PET-OMat-S (machine-learned potential) predicts that tetragonal Ba2MnZn2As2O2 (space group I4/mmm, no. 139) (ε_biax = +1% in the (001) plane, all other strains zero) has a minimum optical phonon frequency ω_min at the Γ point (imaginary modes negative) of 47.93 cm^-1.

r²SCAN gives cubic Ba2InTeO6 (space group Fm-3m, no. 225) a distance between the nearest tellurium and oxygen atoms of 2.03 angstrom, a distance between the nearest indium and oxygen atoms of 2.17 angstrom and a distance between the nearest barium and oxygen atoms of 2.97 angstrom.

r²SCAN gives trigonal VTiSn2C4 (space group P3m1, no. 156) an atomic volume of 14.2 Å^3/atom.

r²SCAN gives orthorhombic Ba2MgIr2Ga (space group Ibam, no. 72) a n(Ga 4p) per atom summed over filled states of 2.2 and an EF-referenced center of mass of the occupied Ga 4p partial DOS of -3.58 eV.

LDA predicts that rhombohedral Mo2N (space group R-3m, no. 166) (P = 2 GPa) has an electronic DOS in a window of about ±0.2 eV centered on the Fermi energy of 0.553 states/eV per atom and an average band velocity magnitude at EF of 4.260 10⁵ m/s.

r²SCAN predicts that P on C's site next to a vacancy of Si in 4H-SiC (space group P63mc) (remark: P_C–v_Si can rearrange into a lower defect; v_Si(-4) may not be converged; v_Si can rearrange into a lower defect) has a pairing energy ((P_{C}-Vac_{Si}) (q = -3) formed from P_{C} (q = +1) + Vac_{Si} (q = -4), positive = bound) of 3.86 eV.

r2SCAN+U+rVV10 shifted to the HSE06 gap predicts that VCl3·6H2O (space group P21/c) has a n at 589 nm along the indicatrix axis 35° from the crystallographic c axis of 1.59, a refractive index n along [010] at λ = 589 nm of 1.60 and an index of refraction at 589 nm along a principal axis tilted 42° from a of 1.67.

r2SCAN+rVV10 predicts that orthorhombic PtCoNiSi6 (space group Imm2, no. 44) (remark: doubtful: it includes the strain energy of another functional's geometry) has a formation enthalpy of -0.43 eV atom⁻¹.

r²SCAN gives cubic perovskite RbHgF3 an EFG tensor eigenvalue Vzz for Rb of 0.00 ×10²¹ V/m², an EFG tensor eigenvalue Vzz for Hg of 0.00 ×10²¹ V/m², an EFG tensor eigenvalue Vzz for F of 11.3 ×10²¹ V/m² and an electric field gradient asymmetry η at the fluorine nucleus of 0.00.

HSE06 gives monoclinic C2H3BF4LiN (space group P21/c, no. 14) a calculated Eg of 8.87 eV.

r2SCAN0 gives Co2SiO4 (space group Pnma) an atomic volume of 10.4 Å^3/atom. Experimentally, it has a volume of 10.54 Å³/atom (diffraction).

PBEsol gives tetragonal SbTe3 (space group P4/mmm, no. 123) (remark: doubtful) an electronic DOS in a window of about ±0.2 eV centered on the Fermi energy of 0.528 states/eV per atom and an average band velocity magnitude at EF of 12.26 10⁵ m/s.

r²SCAN predicts that Cu3MnSe4 (space group I-42m) has a mean Cu on-site force constant of 84 N/m, a mean Mn on-site force constant of 127 N/m and a mean Se on-site force constant of 116 N/m.

HSE06 gives rhombohedral KTlO2 (space group R-3m, no. 166) a minimum optical phonon frequency ω_min at the Γ point (imaginary modes negative) of 101.7 cm^-1.

HSE06+BSE predicts that orthorhombic CsTlCaBrI3 (space group Imm2, no. 44) has an exciton binding energy (lowest direct state) of 0.831 eV, an energy of the lowest optically active exciton of 3.409 eV and a refractive index at 589 nm including excitonic effects of 2.216.

r²SCAN gives tetragonal LaAm4N5 (space group I4/m, no. 87) a Js of 1.73 T and a spin polarisation at the Fermi level of 100 %.